monoclinic CuP2O6 (C2/c, monoclinic) by r2SCAN → bulk over shear modulus 2.51, longitudinal sound speed 4.26 km/s, transverse sound speed 2.18 km/s, mean sound speed 2.44 km/s, Debye temperature 298 K, minimum lattice thermal conductivity 0.81 W/(m K)
tetragonal intermetallic WIr8 (I4/mmm, tetragonal) by r2SCAN → mean Bader basin volume (W) 11.4 Å³, mean Bader basin volume (Ir) 14.7 Å³
CuWO4 (P-1) by r2SCAN → shear modulus 40.0 GPa, Young's modulus 104 GPa, Poisson ratio 0.29, density 7.09 g/cm³, hydrostatic bulk modulus 70.6 GPa, universal anisotropy index 2.7; vs experimental value: density 7.5 g/cm³ (298 K), bulk modulus 139 GPa (triclinic cuproscheelite, high-pressure powder x-ray diffraction)
orthorhombic Cu2SiS3 (Cmc2_1, orthorhombic), ε_[100] = +2%, uniaxial by B3LYP → computed smallest direct gap 2.924 eV, energy relative to the unstrained cell 2.099 meV/atom, uniaxial stress, positive in tension 1.772 GPa; vs experimental value: unstrained Cu2SiS3 (Cc): band gap 2.56 eV (powder)
TiNbB4 (P6/mmm), (10-12) surface by PBEsol → surface energy 2.82 J/m2
hexagonal intermetallic Mg2CuIn (P6_3/mmc, hexagonal) by r2SCAN → interband ε2 (3 eV) 11, interband ε2 (5 eV) 2.9
monoclinic NaIrCl4 (sodium iridium chloride) (C2/m, monoclinic) by r²SCAN+rVV10 → mean Bader charge (Na) 0.87 e, mean Bader charge (Ir) 1.03 e, mean Bader charge (Cl) -0.48 e
tetragonal Cu2ZnTiS4 (copper zinc titanium sulfide) (I-42m, tetragonal) by HSE06 → computed least direct gap 1.87 eV, computed band gap with spin-orbit coupling 1.63 eV